Simulation summary

| crystal | space group | system | method | remark | result | measured |
|---|---|---|---|---|---|---|
| Mn(PO4)F | P-1, triclinic | - | r2SCAN+U | - | elastic constant C11 159 GPa; elastic constant C12 18.2 GPa; elastic constant C13 37.1 GPa; elastic constant C22 200 GPa; elastic constant C23 55.3 GPa; elastic constant C33 182 GPa | - |
| Mg6GeO8 | Fm-3m, cubic | oxygen vacancy, atomic position 24e: 0.23, 0, 0 | r2SCAN with HSE06 band edges | further charges may be stable | zero-phonon transition energy for electron capture by the q = +2 defect 3.33 eV; dFC (electron capture, initial charge state +2) 1.38 eV; average phonon energy for electron capture in charge state +2 60 meV; lower bound on the Huang–Rhys factor S for electron capture in charge state +2 22.8; classical electron capture barrier ΔEb (initial charge +2) 0.69 eV; photoluminescence peak energy for radiative recombination of a conduction-band electron with the defect in charge state +2 1.95 eV | - |
| NdRhGe2 | Cmcm | - | r2SCAN meta-GGA | - | Vzz at the Rh nucleus -1.74 ×10²¹ V/m²; asymmetry parameter of the electric field gradient at Rh 0.43 | - |
| C2/m Ga2O3(100) on Immm Li2PdO2(001) | - | - | r2SCAN+rVV10 with HSE06 band edges | - | VBM of Ga2O3 relative to Li2PdO2 -1.60 eV; CBM of Ga2O3 relative to Li2PdO2 -0.68 eV | - |
| BaSr2Hf2O7 | I4/mmm | - | r2SCAN meta-GGA | - | modulus of the strontium nuclear quadrupole coupling e²Qq/h 58.9 MHz; max. NQR freq. (Sr) 9.81 MHz; Vzz at the Hf nucleus 0.26 ×10²¹ V/m²; asymmetry parameter of the electric field gradient at Hf 0.00; modulus of the hafnium nuclear quadrupole coupling e²Qq/h 21.4 MHz; max. NQR freq. (Hf) 4.58 MHz | - |
| PdTe5 | Cmmm, orthorhombic | - | AM05 | doubtful: it includes the strain energy of another functional's geometry | ΔEf -0.14 eV atom⁻¹ | - |
| interstitial F at the Sc3Si5(11-20)/Si(001) interface | - | 1.12 × 10¹⁴ atoms per square centimeter | r2SCAN meta-GGA | another sort of site lies lower; an idealized interface; this method failed its lab check | E_seg (from bulk Si) -2.30 eV; impurity segregation energy (interface minus bulk Sc3Si5) -0.61 eV; partition energy ΔE_part (Sc3Si5 − Si) -1.69 eV; dopant-induced shift of the electron Schottky barrier 0.10 eV | - |
| Y6GeAs2S3 | C2/m, monoclinic | - | r2SCAN meta-GGA | - | absorption cross section per particle volume (C_abs/V) for a small sphere immersed in water, 400 to 700 nm 13 μm²/μm³; absorption cross section per particle volume (C_abs/V) for a small sphere immersed in water, 700 to 1350 nm 17 μm²/μm³ | - |
| sodium yttrium oxide (NaYO2) | P6_3/mmc, hexagonal | 10 GPa | r2SCAN meta-GGA | - | average volume per atom 12.7 Å³/atom | NaYO2 (C2/c) at ambient pressure: volume 13.62 Å³/atom (diffraction) |
| chalcopyrite ZnSiP2 | I-42d | O on P's site, in the growth that favours it most | r2SCAN with HSE06 band edges | - | defect formation energy E^f for a mid-gap Fermi level 1.97 eV | - |
| SrCu2Si2 | I4/mmm, tetragonal | - | r2SCAN meta-GGA | - | ΔEf -0.38 eV atom⁻¹ | - |
| cubic potassium hexabromorhenate(IV) | - | - | r2SCAN+rVV10 | has imaginary modes; without LO-TO splitting | highest phonon wavenumber at q = 0 (without LO–TO splitting) 222 cm-1 | - |